{"formula": "SrCo2V2O8", "sg": "I41cd", "xc": "r2SCAN+U", "isochoric heat capacity (50 K) [J/(mol K)]": 42, "isochoric heat capacity (100 K) [J/(mol K)]": 112, "isochoric heat capacity (200 K) [J/(mol K)]": 200, "isochoric heat capacity (298 K) [J/(mol K)]": 246, "isochoric heat capacity (600 K) [J/(mol K)]": 298, "isochoric heat capacity (1000 K) [J/(mol K)]": 313}
{"formula": "orthorhombic Li3Sr2TaN4", "sg": "Pnnm", "xc": "r2SCAN", "isochoric heat capacity (50 K) [J/(mol K)]": 35, "isochoric heat capacity (100 K) [J/(mol K)]": 83, "isochoric heat capacity (200 K) [J/(mol K)]": 155, "isochoric heat capacity (298 K) [J/(mol K)]": 193, "isochoric heat capacity (600 K) [J/(mol K)]": 232, "isochoric heat capacity (1000 K) [J/(mol K)]": 243}
{"formula": "monoclinic Ag2Al2TeSe3", "sg": "C2", "xc": "r2SCAN+rVV10", "isochoric heat capacity (50 K) [J/(mol K)]": 79.2, "isochoric heat capacity (100 K) [J/(mol K)]": 129.6, "isochoric heat capacity (200 K) [J/(mol K)]": 172.0, "isochoric heat capacity (298 K) [J/(mol K)]": 185.6, "isochoric heat capacity (600 K) [J/(mol K)]": 196.0, "isochoric heat capacity (1000 K) [J/(mol K)]": 198.4}
{"formula": "triclinic Sc2Te5O13", "sg": "P-1", "xc": "r2SCAN+rVV10", "isochoric heat capacity (50 K) [J/(mol K)]": 70, "isochoric heat capacity (100 K) [J/(mol K)]": 174, "isochoric heat capacity (200 K) [J/(mol K)]": 316, "isochoric heat capacity (298 K) [J/(mol K)]": 388, "isochoric heat capacity (600 K) [J/(mol K)]": 464, "isochoric heat capacity (1000 K) [J/(mol K)]": 486}
{"formula": "CuBSe2", "sg": "C2/m", "xc": "r2SCAN", "isochoric heat capacity (50 K) [J/(mol K)]": 28.0, "isochoric heat capacity (100 K) [J/(mol K)]": 53.2, "isochoric heat capacity (200 K) [J/(mol K)]": 74.8, "isochoric heat capacity (298 K) [J/(mol K)]": 84.4, "isochoric heat capacity (600 K) [J/(mol K)]": 94.8, "isochoric heat capacity (1000 K) [J/(mol K)]": 97.6}
{"formula": "monoclinic Mg3PtO2(BO3)2", "sg": "C2/m", "xc": "r2SCAN", "isochoric heat capacity (50 K) [J/(mol K)]": 15, "isochoric heat capacity (100 K) [J/(mol K)]": 64, "isochoric heat capacity (200 K) [J/(mol K)]": 164, "isochoric heat capacity (298 K) [J/(mol K)]": 224, "isochoric heat capacity (600 K) [J/(mol K)]": 301, "isochoric heat capacity (1000 K) [J/(mol K)]": 329}
{"formula": "Zn3MnS4", "sg": "P3m1", "xc": "r2SCAN", "isochoric heat capacity (50 K) [J/(mol K)]": 48.0, "isochoric heat capacity (100 K) [J/(mol K)]": 103.2, "isochoric heat capacity (200 K) [J/(mol K)]": 161.6, "isochoric heat capacity (298 K) [J/(mol K)]": 180.0, "isochoric heat capacity (600 K) [J/(mol K)]": 194.4, "isochoric heat capacity (1000 K) [J/(mol K)]": 197.6}
{"formula": "CoNb2O6", "sg": "Pbcn", "xc": "r2SCAN+U", "isochoric heat capacity (50 K) [J/(mol K)]": 18.9, "isochoric heat capacity (100 K) [J/(mol K)]": 64.8, "isochoric heat capacity (200 K) [J/(mol K)]": 133.2, "isochoric heat capacity (298 K) [J/(mol K)]": 169.2, "isochoric heat capacity (600 K) [J/(mol K)]": 207.0, "isochoric heat capacity (1000 K) [J/(mol K)]": 217.8}
{"formula": "CaPtF6", "sg": "P-31c", "xc": "r2SCAN", "isochoric heat capacity (50 K) [J/(mol K)]": 39.2, "isochoric heat capacity (100 K) [J/(mol K)]": 84.8, "isochoric heat capacity (200 K) [J/(mol K)]": 138.4, "isochoric heat capacity (298 K) [J/(mol K)]": 164.0, "isochoric heat capacity (600 K) [J/(mol K)]": 188.8, "isochoric heat capacity (1000 K) [J/(mol K)]": 195.2}
{"formula": "rhombohedral Sc6IrO12", "sg": "R-3", "xc": "r2SCAN", "isochoric heat capacity (50 K) [J/(mol K)]": 34, "isochoric heat capacity (100 K) [J/(mol K)]": 122, "isochoric heat capacity (200 K) [J/(mol K)]": 276, "isochoric heat capacity (298 K) [J/(mol K)]": 357, "isochoric heat capacity (600 K) [J/(mol K)]": 439, "isochoric heat capacity (1000 K) [J/(mol K)]": 460}
{"formula": "orthorhombic GaCrSe3", "sg": "Pnma", "xc": "r2SCAN", "isochoric heat capacity (50 K) [J/(mol K)]": 35.0, "isochoric heat capacity (100 K) [J/(mol K)]": 76.5, "isochoric heat capacity (200 K) [J/(mol K)]": 108.0, "isochoric heat capacity (298 K) [J/(mol K)]": 116.5, "isochoric heat capacity (600 K) [J/(mol K)]": 122.5, "isochoric heat capacity (1000 K) [J/(mol K)]": 124.0}
{"formula": "In2TeO6", "sg": "P321", "xc": "r2SCAN", "isochoric heat capacity (50 K) [J/(mol K)]": 24.3, "isochoric heat capacity (100 K) [J/(mol K)]": 67.5, "isochoric heat capacity (200 K) [J/(mol K)]": 130.5, "isochoric heat capacity (298 K) [J/(mol K)]": 166.5, "isochoric heat capacity (600 K) [J/(mol K)]": 206.1, "isochoric heat capacity (1000 K) [J/(mol K)]": 217.8}
{"formula": "monoclinic C16H14K2N6O5", "sg": "C2", "xc": "r2SCAN+rVV10", "isochoric heat capacity (50 K) [J/(mol K)]": 116, "isochoric heat capacity (100 K) [J/(mol K)]": 206, "isochoric heat capacity (200 K) [J/(mol K)]": 327, "isochoric heat capacity (298 K) [J/(mol K)]": 439, "isochoric heat capacity (600 K) [J/(mol K)]": 697, "isochoric heat capacity (1000 K) [J/(mol K)]": 864}
{"formula": "scacchite (manganese(II) chloride) (MnCl2)", "sg": "R-3m", "xc": "r2SCAN+U+rVV10", "isochoric heat capacity (50 K) [J/(mol K)]": 20.4, "isochoric heat capacity (100 K) [J/(mol K)]": 46.5, "isochoric heat capacity (200 K) [J/(mol K)]": 65.4, "isochoric heat capacity (298 K) [J/(mol K)]": 70.2, "isochoric heat capacity (600 K) [J/(mol K)]": 73.8, "isochoric heat capacity (1000 K) [J/(mol K)]": 74.4, "measured": "heat capacity 72.9 J/(mol K) (298 K)"}
{"formula": "monoclinic KH4C2PO6", "sg": "P21", "xc": "r2SCAN", "isochoric heat capacity (50 K) [J/(mol K)]": 45, "isochoric heat capacity (100 K) [J/(mol K)]": 85, "isochoric heat capacity (200 K) [J/(mol K)]": 133, "isochoric heat capacity (298 K) [J/(mol K)]": 169, "isochoric heat capacity (600 K) [J/(mol K)]": 246, "isochoric heat capacity (1000 K) [J/(mol K)]": 294}
{"formula": "monoclinic Sr6SeS5", "sg": "C2/m", "xc": "r2SCAN+rVV10", "isochoric heat capacity (50 K) [J/(mol K)]": 90, "isochoric heat capacity (100 K) [J/(mol K)]": 199, "isochoric heat capacity (200 K) [J/(mol K)]": 268, "isochoric heat capacity (298 K) [J/(mol K)]": 284, "isochoric heat capacity (600 K) [J/(mol K)]": 295, "isochoric heat capacity (1000 K) [J/(mol K)]": 298}
{"formula": "rhombohedral tantalum disulfide (TaS2)", "sg": "R-3m", "xc": "r2SCAN+rVV10", "isochoric heat capacity (50 K) [J/(mol K)]": 15.0, "isochoric heat capacity (100 K) [J/(mol K)]": 34.2, "isochoric heat capacity (200 K) [J/(mol K)]": 57.9, "isochoric heat capacity (298 K) [J/(mol K)]": 66.3, "isochoric heat capacity (600 K) [J/(mol K)]": 72.6, "measured": "TaS2 (P-3m1): heat capacity 76.71 J/(mol K) (295 K, calorimetry)"}
{"formula": "double perovskite Sr2FeSbO6", "sg": "P21/c", "xc": "r2SCAN+U", "isochoric heat capacity (50 K) [J/(mol K)]": 35, "isochoric heat capacity (100 K) [J/(mol K)]": 94, "isochoric heat capacity (200 K) [J/(mol K)]": 166, "isochoric heat capacity (298 K) [J/(mol K)]": 201, "isochoric heat capacity (600 K) [J/(mol K)]": 234, "isochoric heat capacity (1000 K) [J/(mol K)]": 244}
{"formula": "monoclinic lithium magnesium alanate (LiMgAl3H12)", "sg": "P21/c", "xc": "r2SCAN", "isochoric heat capacity (50 K) [J/(mol K)]": 36, "isochoric heat capacity (100 K) [J/(mol K)]": 85, "isochoric heat capacity (200 K) [J/(mol K)]": 158, "isochoric heat capacity (298 K) [J/(mol K)]": 211, "isochoric heat capacity (600 K) [J/(mol K)]": 306, "isochoric heat capacity (1000 K) [J/(mol K)]": 364}
{"formula": "LuMoO4", "sg": "C2/c", "xc": "r2SCAN+U", "isochoric heat capacity (50 K) [J/(mol K)]": 17.4, "isochoric heat capacity (100 K) [J/(mol K)]": 48.0, "isochoric heat capacity (200 K) [J/(mol K)]": 90.6, "isochoric heat capacity (298 K) [J/(mol K)]": 113.4, "isochoric heat capacity (600 K) [J/(mol K)]": 138.0, "isochoric heat capacity (1000 K) [J/(mol K)]": 145.2}
{"formula": "trigonal SrMg2N2", "sg": "P-3m1", "xc": "r2SCAN", "isochoric heat capacity (50 K) [J/(mol K)]": 12.5, "isochoric heat capacity (100 K) [J/(mol K)]": 38.5, "isochoric heat capacity (200 K) [J/(mol K)]": 80.5, "isochoric heat capacity (298 K) [J/(mol K)]": 100.5, "isochoric heat capacity (600 K) [J/(mol K)]": 118.0, "isochoric heat capacity (1000 K) [J/(mol K)]": 122.0}
{"formula": "orthorhombic Ca2MgBiSb", "sg": "Cmc21", "xc": "r2SCAN+rVV10", "isochoric heat capacity (50 K) [J/(mol K)]": 50.0, "isochoric heat capacity (100 K) [J/(mol K)]": 89.0, "isochoric heat capacity (200 K) [J/(mol K)]": 113.0, "isochoric heat capacity (298 K) [J/(mol K)]": 119.0, "isochoric heat capacity (600 K) [J/(mol K)]": 123.5, "isochoric heat capacity (1000 K) [J/(mol K)]": 124.0}
{"formula": "rhombohedral samarium formate (Sm(HCO2)3)", "sg": "R3m", "xc": "r2SCAN", "isochoric heat capacity (50 K) [J/(mol K)]": 31, "isochoric heat capacity (100 K) [J/(mol K)]": 90, "isochoric heat capacity (200 K) [J/(mol K)]": 147, "isochoric heat capacity (298 K) [J/(mol K)]": 174, "isochoric heat capacity (600 K) [J/(mol K)]": 234, "isochoric heat capacity (1000 K) [J/(mol K)]": 274}
{"formula": "tetragonal LuBi2O4Br", "sg": "P4/mmm", "xc": "r2SCAN", "isochoric heat capacity (50 K) [J/(mol K)]": 53.6, "isochoric heat capacity (100 K) [J/(mol K)]": 97.6, "isochoric heat capacity (200 K) [J/(mol K)]": 147.2, "isochoric heat capacity (298 K) [J/(mol K)]": 170.4, "isochoric heat capacity (600 K) [J/(mol K)]": 191.2, "isochoric heat capacity (1000 K) [J/(mol K)]": 196.8}